Computed values

r2SCAN predicts that CuHf6Sb2 [P-62m] (remark: metallic, and in good metals electrons carry most of the heat) has a Pugh's ratio B/G of 1.83, a longitudinal sound velocity vL of 4.27 km s⁻¹, a shear-wave speed cs of 2.40 km s⁻¹, an average acoustic velocity of 2.67 km s⁻¹, a TD of 290 K and a theoretical minimum κL of 0.67 W m⁻¹ K⁻¹.
r2SCAN + spin-orbit coupling gives ZnPtPd14 [P4/mmm] a magnetic anisotropy constant K of 1.14 MJ/m³, a magnetocrystalline energy of 0.11 meV per magnetic atom, a magnetocrystalline anisotropy field μ₀H_A of 12 T, a dimensionless magnetic hardness (κ) of 4.85, an upper bound on (BH)_max of 12 kJ/m³ and a spin-only saturation magnetization μ₀M_s of 0.25 T.
HSE06 gives WMoSe2S2 [P-3m1] a theoretical energy gap of 1.25 eV. In experiments on WMoSe2S2 (alloy, P63/mmc), the optical gap is 1.74 eV (nanostructure, UV-Vis absorbance).
r2SCAN with HSE06 band edges gives O vacancy in Sr2PO3N [Pnma] (site 8d at 0.23 0.53 0.33) (remark: further charges may be stable) a zero-phonon line for electron capture in charge state +1 of 3.48 eV, a reorganisation energy λ for electron capture by a centre of charge +1 of 1.40 eV, an average phonon energy for electron capture in charge state +1 of 70 meV, a lower-bound Huang-Rhys factor for capture of an electron by the defect with charge +1 of 20.0, a classical activation energy for non-radiative electron capture by a centre of charge +1 of 0.78 eV and a luminescence peak if a centre of charge +1 captures an electron radiatively of 2.09 eV.
r2SCAN predicts that YZr2Al [Cmcm] has a ħω_p of 2.84 eV, an RMS Fermi velocity of 2.69 ×10⁵ m/s, a ρλ of 17.7 ×10⁻¹⁶ Ω m², a smallest principal plasma frequency of 2.28 eV, a ħω_p (max) of 3.15 eV and a product of resistivity and electron mean free path along the most favourable axis of 14.8 ×10⁻¹⁶ Ω m².
r2SCAN+rVV10 predicts that TeSe [P1] has a shear modulus μ of 14 GPa and an E-modulus of 35 GPa.
r2SCAN predicts that Zn6Cu3Mn [P2_1/m] has an average Mn Bader charge of 0.39 e, an average Cu Bader charge of -0.19 e and an average Zn Bader charge of 0.03 e.
r2SCAN predicts that As at a substitutional site next to Sn at a substitutional site (AsSi–SnSi) in c-silicon has a binding energy of the complex for As_Si¹⁺ + Sn_Si⁰ ⇌ (As_Si–Sn_Si)¹⁺ (positive means attraction) of 0.14 eV.
SevenNet-0 (machine-learned potential) gives Sc3LuN4 [P-6m2] a heat of formation of -1.82 eV/atom.
r2SCAN predicts that hafnium (Hf) [Fmm2] has a dNN(Hf–Hf) of 3.10 Å.
r2SCAN predicts that the (110) surface of Ba3AlO5 [I4/mcm] (ending in half a plane of O over Ba and, on the other side, ending in half a plane of O over Ba2Al2O4) has an avg. surface energy γs of 0.71 J m-2 and a mean tensile surface stress averaged over in-plane directions of 0.0 N/m.
r2SCAN+rVV10 gives RbAgPaTe3 [Cmcm] a ΔE_hull of 0.0 meV per atom, a cohesive energy per atom of 4.06 eV/atom, a mass density of 6.52 g/cm3 and a formation enthalpy with spin-orbit coupling of -0.989 eV/atom.
r2SCAN+rVV10 gives Tl2SeO3 [C2/m] an electric field gradient Vzz at Se of -33.8 ×10²¹ V/m² and a Se quadrupolar asymmetry parameter ηQ of 0.08.
r2SCAN gives IrVSi [Pnma] a ħω_p of 0.52 eV, an RMS Fermi velocity of 1.67 ×10⁵ m/s, a ρλ of 333 ×10⁻¹⁶ Ω m², a smallest principal plasma frequency of 0.51 eV, a ħω_p (max) of 0.54 eV and a product of resistivity and electron mean free path along the most favourable axis of 319 ×10⁻¹⁶ Ω m².
r2SCAN gives Ga2AlLaO6 [R-3] a lowest zone-center optical phonon frequency (negative if imaginary) of 97.82 cm⁻¹, an average ε∞ of 3.516, a long-wavelength index of refraction (isotropic average) of 1.875 and an optical birefringence (extraordinary minus ordinary) of 0.054.
r2SCAN gives PtMo2Hf3 [P-3m1] a DOS at the Fermi level of 0.72 per eV per atom.